Calculated properties

When At2 Cl2 Fr2 Sn1 [I4/mmm] is calculated with r2SCAN+rVV10, the V/N is 44 Å³ per atom. We ran DFT-r2SCAN on Hg1 Mn3 S2 Te2 [R3m] (remark: not the ground state) and found that its V/N is 28 Å³ per atom. We ran EAM (force field) on TaWMo [Fmm2] and found that its V/N is 16 Å³ per atom. When C₄H₁₃N₃NiO₆V₂ [P-1] is calculated with r2SCAN+rVV10, the V/N is 9 Å³ per atom. We ran r2SCAN+rVV10 on cubic rubidium selenide and found that its V/N is 42 Å³ per atom. Measurements on it find a volume of 42.97 Å³/atom (diffraction). We ran rev-vdW-DF2 on As6 B1 Ga2 Sb3 [P3m1] and found that its V/N is 26 Å³ per atom. When Nb2 O6 Sr1 Ta2 [P4/mmm] is calculated with DFT-r2SCAN, the V/N is 13 Å³ per atom. We ran DFT-PBEsol on Ca2Ge [Fm-3m] and found that its V/N is 30 Å³ per atom. Experiment gives Ca2Ge (P63mc) a volume of 31.39 Å³/atom (diffraction).